Computed values

Compound, Symmetry, System, Functional, Remark, Result, experiment
RuIr5, P4/mmm, 99Ru Mössbauer spectrum, r²SCAN, -, isomer shift against Ru metal (Ru) -0.12 mm/s; quadrupole coupling (Ru) -0.08 mm/s; field gradient Vzz (Ru) -1.04 ×10²¹ V/m²; field gradient's asymmetry (Ru) 0.00, -
InAl₂S₃, C2/m, -, PET-OMat-S+D3(BJ) (machine-learned potential), -, lowest optical phonon at the zone centre (negative if imaginary) 58.58 cm⁻¹, -
SnGe₂F₆, C2/c, -, r²SCAN+rVV10, -, bulk over shear modulus 2.84; longitudinal sound speed 2.23 km/s; transverse sound speed 1.09 km/s; mean sound speed 1.23 km/s; Debye temperature 145 K; minimum lattice thermal conductivity 0.39 W/(m K), -
Cs₂La₂ZnCdTe₆, Amm2, -, r²SCAN, -, lowest optical phonon at the zone centre (negative if imaginary) 22.20 cm⁻¹; mean electronic relative permittivity 5.625; long-wavelength refractive index (mean over directions) 2.372, -
body-centered cubic Al, -, -, HSEsol, -, density of states within about 0.2 eV of the Fermi level 0.363 states/eV per atom, -
CmSb3O9, Cmcm, -, r²SCAN, -, "electrons per atom (filled shells, Sb 5p) 1.1; band centre from the valence band top (filled shells, Sb 5p) -4.82 eV; electrons per atom (filled shells, O 2p) 5.0; band centre from the valence band top (filled shells, O 2p) -2.53 eV", -
Na2AgPtO4, P2/m, -, r²SCAN, -, Curie Weiss temperature 9.4 K, -
α-SrSiO₃, C2/c, +1.2% (001) biaxial strain, r²SCAN, -, volume 15.1 Å³/atom, "unstrained SrSiO3 (C2/c): volume 14.87 Å³/atom (293 K, diffraction)"
MgCd₃Se₂S₂, Cmm2, -, r²SCAN, -, mean electronic relative permittivity 5.358; long-wavelength refractive index (mean over directions) 2.315, -
Ca₂SeCl₂, R3̄m, -, r²SCAN+rVV10, -, electron mass (in the ab plane) 0.57 m_e; electron mass (along c) 2.4 m_e, -
Ag₃Ir/a-HfO₂, -, -, r²SCAN with HSE06 band edges, a learned potential made the glass; doubtful, hole barrier 3.699 eV, -
"Ge–As–Te–Se glass (27 at.% Ge, 6 at.% As, 27 at.% Te and 40 at.% Se)", -, -, r²SCAN+rVV10, a learned potential made the glass, density 4.716 g/cm³; Young's modulus 17.971 GPa; mean coordination 2.623; mean bond length 2.494 Å; formation energy -0.083 eV/atom, -